Computed values

GaHfRh$_{2}$ [P4/mmm, #123] was studied in r2SCAN meta-GGA, where its field gradient Vzz (Ga) equals 2.71 ×10²¹ V/m², its field gradient's asymmetry (Ga) equals 0.00, its quadrupole coupling size (Ga) equals 11.2 MHz and its highest NQR line (Ga) equals 5.61 MHz.
Within r2SCAN meta-GGA, laffittite (HgAgAsS$_{3}$) is found to have an electrons per atom (filled shells, Ag 4d) of 9.8, a band centre from the valence band top (filled shells, Ag 4d) of -2.90 eV, an electrons per atom (filled shells, Hg 5d) of 9.9, a band centre from the valence band top (filled shells, Hg 5d) of -6.54 eV, an electrons per atom (filled shells, As 4s) of 1.8 and a band centre from the valence band top (filled shells, As 4s) of -10.31 eV.
The (001) surface of CrRh2Te4 [C2/m] (11.8 Å film) was studied in HSE06 hybrid DFT (remark: doubtful: it includes the strain energy of another functional's geometry), where its surface energy equals 1.20 J/m2.
Within r2SCAN+rVV10, C$_{9}$H$_{8}$O$_{2}$S [P2$_{1}$, #4] is found to have an electrons per atom (filled shells, C 2p) of 2.9, a band centre from the valence band top (filled shells, C 2p) of -4.20 eV, an electrons per atom (filled shells, H 1s) of 0.7, a band centre from the valence band top (filled shells, H 1s) of -5.62 eV, an electrons per atom (filled shells, O 2p) of 4.8 and a band centre from the valence band top (filled shells, O 2p) of -3.00 eV.
Within r2SCAN meta-GGA, In$_{3}$AuNa$_{3}$O$_{8}$ [C2/m, #12] is found to have a volume of 13.1 Å³/atom.
Within r2SCAN meta-GGA, Tb4PtGa12 [Im-3m] is found to have an elastic constant (C11) of 172 GPa, an elastic constant (C12) of 49.3 GPa and an elastic constant (C44) of 63.9 GPa.
Within DFT (PBEsol), CdHg3Zn2Se6 [P3m1] is found to have an elastic constant C44 of 15.22 GPa, a Poisson's ratio (Hill average) of 0.358, a longitudinal speed of sound in a polycrystal of 3.339 km/s, a transverse speed of sound in a polycrystal of 1.569 km/s and an elastic Debye temperature of 176.4 K.
BaGdCl5 [C2/c] was studied in r2SCAN+rVV10, where its volume equals 25.6 Å³/atom.
N$_\text{Te}$ in Bi$_{3}$SbTe$_{6}$ [R-3m, #166] (6c site (0, 0, 0.21), most favorable growth conditions for this defect) was studied in r2SCAN+rVV10 with HSE06 band edges, where its formation energy with Fermi level in mid gap equals 3.22 eV.
Y2S2BrCl [Pmm2] was studied in r2SCAN+rVV10, where its electrons per atom (filled shells, Y 4d) equals 1.7, its electrons per atom (filled shells, S 3p) equals 4.8, its band centre from the valence band top (filled shells, S 3p) equals -1.43 eV, its electrons per atom (filled shells, Br 4p) equals 5.4, its band centre from the valence band top (filled shells, Br 4p) equals -1.72 eV and its electrons per atom (filled shells, Cl 3p) equals 5.4.
Within r2SCAN meta-GGA, CrVS3 [P21/m] (at 300 K) is found to have a lattice thermal conductivity (a) of 8.3 W/(m K), a lattice thermal conductivity (b) of 17 W/(m K) and a lattice thermal conductivity (c) of 7.4 W/(m K).
COSe [R3m] (+1.5% biaxial strain in the (10-10) plane) was studied in DFT-LDA (remark: doubtful), where its hole mass (harmonic mean over directions) equals 1.929 m_e.
Within r2SCAN+rVV10, a film of tetragonal CuInS$_{2}$(101) on cubic BaO(100) is found to have a work of separation of 0.55 J/m², a shortest distance across of 2.03 Å and an interface dipole of 1.69 eV.
SnV$_{6}$As [Pm-3, #200] was studied in r2SCAN meta-GGA, where its plasma frequency equals 3.07 eV, its rms Fermi velocity equals 2.64 ×10⁵ m/s and its resistivity times mean free path equals 15.3 ×10⁻¹⁶ Ω m².
Within HSE06 with spin–orbit coupling, hole carriers in strontium nitride hydride (Sr$_{2}$NH) [R-3m, #166] (remark: The holes are so heavy that they may hop rather than move in bands, which the calculation assumes) is found to have a Seebeck coefficient at 600 K (doping 1e+18 per cm³) of 954 μV/K, a Seebeck coefficient at 600 K (doping 1e+19 per cm³) of 756 μV/K, a Seebeck coefficient at 600 K (doping 1e+20 per cm³) of 558 μV/K and a Seebeck coefficient at 600 K (doping 1e+21 per cm³) of 360 μV/K.
Within DFT (PBEsol), LaPtAuIn2 [P4/nmm] is found to have a formation energy of -0.67 eV/atom.
ruthenium dinitride (RuN$_{2}$) [Pnnm, #58] (at 600 kelvin) was studied in r2SCAN meta-GGA (remark: metallic, and in good metals electrons carry most of the heat; by r2SCAN, their part is 23 W/(m K) at 300 K; the lattice part leaves out scattering by electrons, so may be too high), where its lattice thermal conductivity (a) equals 11 W/(m K), its lattice thermal conductivity (b) equals 18 W/(m K) and its lattice thermal conductivity (c) equals 11 W/(m K).
Ba2Rh3 [P-3m1] was studied in r2SCAN+rVV10, where its absorption of a small sphere in water (400 to 700 nm) equals 20 μm²/μm³ and its absorption of a small sphere in water (700 to 1350 nm) equals 4.9 μm²/μm³.
NpCePSe [R3m, #160] was studied in r2SCAN meta-GGA, where its volume equals 25.8 Å³/atom.
ordered Cd$_{0.5}$Zn$_{0.5}$Te$_{0.5}$Se$_{0.5}$ [I2$_{1}$2$_{1}$2$_{1}$, #24] was studied in r2SCAN and r2SCAN+rVV10, where its refractive indices for light polarised (along a) equals 2.685, its refractive indices for light polarised (along b) equals 2.694 and its refractive indices for light polarised (along c) equals 2.665.
Ho on Na's site in Na4MgTeO6 [C2] (site 2b at 0 0.16 0.5, in the growth that favours it most) was studied in r2SCAN with HSE06 band edges (remark: further charges may be stable), where its formation energy with Fermi level at valence band top (charge +2) equals -3.95 eV and its formation energy with Fermi level at valence band top (charge 0) equals 2.93 eV.
Within PET-OMAD-S (machine-learned potential), ordered HgS$_{0.25}$Se$_{0.75}$ [P3m1, #156] is found to have a volume of 27.9 Å³/atom.
Within r2SCAN+U, RbNpO$_{5}$C [Pmn2$_{1}$, #31] is found to have a mean Bader basin volume (Rb) of 27.6 Å³, a mean Bader basin volume (Np) of 15.7 Å³, a mean Bader basin volume (C) of 3.4 Å³ and a mean Bader basin volume (O) of 16.6 Å³.
Within r2SCAN meta-GGA, Ta$_{6}$O [C2/m, #12] is found to have an elastic constant (C46) of 2.9 GPa.
chalcopyrite zinc silicon arsenide was studied in HSE06 hybrid DFT, where its Young's modulus in HSE06 equals 118 GPa, its shear modulus equals 47.4 GPa, its bulk modulus in HSE06 equals 76 GPa and its polycrystalline Poisson's ratio equals 0.241.
Within r2SCAN with HSE06 band edges, Cu vacancy in BiCuPdSe3 [P212121] (in the growth that favours it most) is found to have a formation energy with Fermi level in mid gap of 0.58 eV.
GaCdON [Pca2$_{1}$, #29] was studied in r2SCAN+rVV10, where its shear modulus equals 52 GPa and its Young's modulus equals 140 GPa.
Experimentally, MgTa2O6 (P42/mnm) has a refractive index of 2.07 (in the basal plane, direct focusing in a polarizing microscope). MgTa2O6 [Pmn21] was studied in r2SCAN meta-GGA, where its electronic permittivity equals 4.83, its ionic permittivity equals 68.5, its refractive index equals 2.20, its birefringence equals 0.108, its reflectance below the gap equals 0.140 and its electronic polarisability equals 14.2 Å³ per formula unit.
Within r2SCAN meta-GGA, Ti3TaC4 [Pm-3m] is found to have a permittivity at 633 nm (ε1) of 11 and a permittivity at 633 nm (ε2) of 12.
Li2Cr3PaN6 [C2/m] was studied in r2SCAN meta-GGA, where its electrons per atom (filled shells, Cr 3d) equals 4.3, its band centre from the Fermi level (filled shells, Cr 3d) equals -2.63 eV, its electrons per atom (filled shells, Pa 6d) equals 2.0, its band centre from the Fermi level (filled shells, Pa 6d) equals -4.14 eV, its electrons per atom (filled shells, Pa 5f) equals 1.7 and its band centre from the Fermi level (filled shells, Pa 5f) equals -2.26 eV.
tetragonal Ag$_{2}$CuVTe$_{4}$ [P$\bar{4}$2m, No. 111] was studied in r2SCAN+rVV10, where its bulk over shear modulus equals 2.25, its longitudinal sound speed equals 2.64 km/s, its transverse sound speed equals 1.39 km/s, its mean sound speed equals 1.56 km/s, its Debye temperature equals 151 K and its minimum lattice thermal conductivity equals 0.32 W/(m K).
Within r2SCAN+rVV10, Cs2SrZn2Se4 [C2/m] is found to have a mean electron effective mass of 0.27 m_e.